Computed values

[r2SCAN + spin-orbit coupling] IO2F (iodyl fluoride) in P2_12_12_1, #19: r2SCAN band gap with spin-orbit coupling = 3.11 eV
[r2SCAN + spin-orbit coupling] C2H3CuN4 in P2_1/c, #14: r2SCAN band gap with spin-orbit coupling = 2.39 eV
[r2SCAN + spin-orbit coupling] CrO12W3 in P1, #1: r2SCAN band gap with spin-orbit coupling = 1.97 eV
[r2SCAN + spin-orbit coupling] C9H12N2O7S in P-1: r2SCAN band gap with spin-orbit coupling = 3.23 eV
[r2SCAN + spin-orbit coupling] ordered Mg0.4Cd0.6Se in I-4m2, #119: r2SCAN band gap with spin-orbit coupling = 1.72 eV
[r2SCAN + spin-orbit coupling] C17H12FN3OS2 in P-1: r2SCAN band gap with spin-orbit coupling = 2.98 eV
[r2SCAN + spin-orbit coupling] ordered Mg0.5Cd0.5Se in Cm, #8: r2SCAN band gap with spin-orbit coupling = 1.98 eV
[r2SCAN + spin-orbit coupling] BaBiSe3 in P2_12_12_1, #19: r2SCAN band gap with spin-orbit coupling = 0.62 eV [measured: band gap 0.9 eV (orthorhombic BaBiSe3 type, powder, 300 K, diffuse reflectance)]
[r2SCAN + spin-orbit coupling] F16Ga2Sr5 in Ccce, #68: r2SCAN band gap with spin-orbit coupling = 7.34 eV
[r2SCAN + spin-orbit coupling] ordered Zn2Zr0.5Ti0.5O4 in C2/m, #12: r2SCAN band gap with spin-orbit coupling = 2.25 eV
[r2SCAN + spin-orbit coupling] CsF8GaPb2 in P-1, #2: r2SCAN band gap with spin-orbit coupling = 4.56 eV
[r2SCAN + spin-orbit coupling] sodalite-type strontium sulfoaluminate in I-43m, #217: r2SCAN band gap with spin-orbit coupling = 4.62 eV
[r2SCAN + spin-orbit coupling] BiZnO2I in P21/m: r2SCAN band gap with spin-orbit coupling = 2.26 eV
[r2SCAN + spin-orbit coupling] Cs3NaNp2O9 in P-3m1, #164: r2SCAN band gap with spin-orbit coupling = 0.62 eV
[r2SCAN + spin-orbit coupling] AgCl4Cu2Fr in I222, #23: r2SCAN band gap with spin-orbit coupling = 2.41 eV
[r2SCAN + spin-orbit coupling] HgAu2O4 in I41/a: r2SCAN band gap with spin-orbit coupling = 1.03 eV
[r2SCAN + spin-orbit coupling] BaMo2O9Te in P2_1, #4: r2SCAN band gap with spin-orbit coupling = 3.12 eV
[r2SCAN + spin-orbit coupling] Ac6O12U in R-3, #148: r2SCAN band gap with spin-orbit coupling = 1.89 eV